AlB2-type NbB2 (P6/mmm, hexagonal) was studied in PBEsol, where its isotropically averaged linear thermal expansion coefficient (TEC) at 300 K equals 5.655 ppm/K, its Grüneisen γ(300 K) equals 1.713, its isobaric heat capacity Cp at T = 300 K equals 49.62 J/(mol K) and its entropy at 298.15 K equals 39.57 J/(mol K). Experimentally, NbB2 (P6/mmm) has a linear thermal expansion coefficient of 8 10⁻⁶/K, a heat capacity of 48 J/(mol K) (hexagonal) and a standard entropy of 38.1 J/(mol K) (298.15 K, low-temperature heat capacity).
Within PET-OMAD-S (machine-learned potential), K2Li2TeS (Imma) is found to have an isotropically averaged linear thermal expansion coefficient (TEC) at 300 K of 33.72 ppm/K, a Grüneisen γ(300 K) of 1.376, an isobaric heat capacity Cp at T = 300 K of 144.48 J/(mol K) and an entropy at 298.15 K of 210.00 J/(mol K).
Within PBEsol, Ru3Pd (Pm-3m, cubic) is found to have an isotropically averaged linear thermal expansion coefficient (TEC) at 300 K of 8.317 ppm/K, a Grüneisen γ(300 K) of 2.599, an isobaric heat capacity Cp at T = 300 K of 99.40 J/(mol K) and an entropy at 298.15 K of 127.76 J/(mol K).
HfTi2B6 (R-3m, rhombohedral) was studied in PBE, where its isotropically averaged linear thermal expansion coefficient (TEC) at 300 K equals 5.028 ppm/K, its Grüneisen γ(300 K) equals 1.335, its isobaric heat capacity Cp at T = 300 K equals 138.60 J/(mol K) and its entropy at 298.15 K equals 100.08 J/(mol K).